Simulation summary

## ordered Zr0.5Ti0.5Se2 in P2/m, temperature: 300
Boltzmann equation in PET-MAD, on a structure that the potential relaxed and DFT didn't results
average phonon linewidth as a percentage of frequency at room temperature from a BTE calculation with a machine learning potential (MLP): 10.50 %

## Sc3Ni2Ga3 in P-62m
r²SCAN results
absolute value of the nuclear quadrupole coupling constant of nickel: 24.3 MHz
highest ν_NQR(Ni): 12.1 MHz
EFG Vzz (Ga): -7.18 ×10²¹ V/m²
EFG asymmetry parameter η at the Ga site: 0.45
absolute value of the nuclear quadrupole coupling constant of gallium: 29.7 MHz
highest ν_NQR(Ga): 15.3 MHz

## ordered Li4Sr1.5Ca1.5Si2N6 in P1
an estimate of Ce³⁺'s light (r²SCAN+U ΔSCF and a learned potential's force constants, scaled to measurement) results
estimated photon energy of 5d → 4f emission from trivalent cerium: 1.44 eV

## W2Mo in Cmmm, neutral vacant Mo site, in the tungsten-rich limit, using a cell of 24 atoms
r²SCAN-L results
remark: doubtful: it includes the strain energy of another functional's geometry
formation energy E_f: 3.36 eV

## PdCrSe3 in P2/m
HSE06+D3 results
volumetric mass density: 6.78 g/cm³

## La0.58Zr0.42O1.71 glass
r²SCAN+rVV10 results
remark: a learned potential made the glass
Cahill–Pohl κ_min at room temperature: 0.82 W/m·K
Cahill minimum lattice thermal conductivity κ_min at high temperature: 0.91 W/m·K
longitudinal sound velocity: 5.02 km/s
transverse sound velocity: 2.49 km/s

## cubic VN(100)/tetragonal SrS2(112) Schottky contact
r²SCAN+rVV10 with HSE06 band edges results
remark: this method failed a lab check: a barrier's change between two metals on one substrate
Schottky barrier Φn: 1.13 eV
Schottky barrier Φp: 1.25 eV

## BaSrPt in C2/m
r²SCAN+rVV10 results
elastic modulus c46: -5.8 GPa

## RbTl2LaCl6 in R3
r²SCAN+rVV10 results
occupation n_4f per La atom: 0.2
band center ε_4f − E_VBM of occupied La states: -1.20 eV
occupation n_3p per Cl atom: 5.5
band center ε_3p − E_VBM of occupied Cl states: -1.49 eV

## MoO2(010)/Al(001) interface
r²SCAN+rVV10 results
remark: this method failed its lab check
work of separation: 2.39 J/m²
work of adhesion Wad (at most 2γ_metal): 2.39 J/m²
contact angle θ: 7 °

## Ca2MnTiO6 in P21/c
r²SCAN+U results
E above hull: 0.0 meV atom⁻¹
volumetric mass density: 4.32 g/cm³

## (110)-oriented ordered Mg0.25Cd0.5Zn0.25S surface in I-4
r²SCAN+rVV10 results
E_surf: 0.66 J/m²